rock salt tantalum monocarbide by DFT (LDA) -> volume 10.7 Å³ per atom [experimental value: volume 11.04 Å³/atom (diffraction)]
Mg3Zn3S2Se2Te2 (space group P1, #1) by MACE-MPA-0 (machine-learned potential) -> volume 26.1 Å³ per atom
La2MgMnO6 (space group R-3, #148) by r²SCAN+U -> volume 11.7 Å³ per atom
Fe3CoAl6 (space group P4/mmm, #123) by DFT-r2SCAN -> volume 12.4 Å³ per atom